Calculated properties

CsBiSSe [R3m] / DFT-LDA / calculated smallest direct gap: 1.427 eV
cubic MnCaO2 [Fd-3m, No. 227] / r2SCAN+U / field gradient Vzz (Ca): 1.28 ×10²¹ V/m² / field gradient's asymmetry (Ca): 0.00 / quadrupole coupling size (Ca): 1.26 MHz / highest NQR line (Ca): 0.270 MHz / field gradient Vzz (Mn): -0.85 ×10²¹ V/m² / field gradient's asymmetry (Mn): 0.06
tetragonal Nb2SrAs2 [I4/mmm, No. 139] / r2SCAN meta-GGA (remark: metallic, and in good metals electrons carry most of the heat) / bulk over shear modulus: 2.40 / longitudinal sound speed: 4.55 km/s / transverse sound speed: 2.35 km/s / mean sound speed: 2.64 km/s / Debye temperature: 279 K / minimum lattice thermal conductivity: 0.65 W/(m K)
enargite-type copper selenophosphate, N dopant on a Se site (N_{Se}), 2a position with (x, y, z) = (0, 0.15, 0.62) / HSE06 hybrid DFT / transition level above valence band (0/-1): 0.04 eV / transition level below conduction band (0/-1): 1.02 eV
tetragonal Al5Ru [I4/mcm, No. 140] / r2SCAN meta-GGA / states at the Fermi level: 0.42 per eV per atom
CdGa4As4Se [R3m] / r2SCAN meta-GGA (remark: signs depend on the cell's orientation) / piezoelectric stress coefficient (e15): 0.06 C/m² / piezoelectric stress coefficient (e22): 0.12 C/m² / piezoelectric stress coefficient (e31): 0.03 C/m² / piezoelectric stress coefficient (e33): -0.16 C/m²
BaZrF6 [Fm-3m] / PET-OMAD-S (machine-learned potential) / volume: 24.2 Å³/atom; vs experiment: BaZrF6 (Cmme): volume = 15.02 Å³/atom (293 K, diffraction)
Al2BaGe2O8 feldspar, Sb dopant on a Ge site (Sb_{Ge}), 8f site, fractional coordinates 0.08, 0.37, 0.52 / r2SCAN with HSE06 band edges / zero phonon line (hole capture at charge 0): 3.73 eV / relaxation energy (hole capture at charge 0): 1.93 eV / mean phonon energy (hole capture at charge 0): 53 meV / classical barrier to nonradiative capture (hole capture at charge 0): 0.42 eV / emission peak if radiative (hole capture at charge 0): 1.80 eV / emission width at 300 K (hole capture at charge 0): 0.86 eV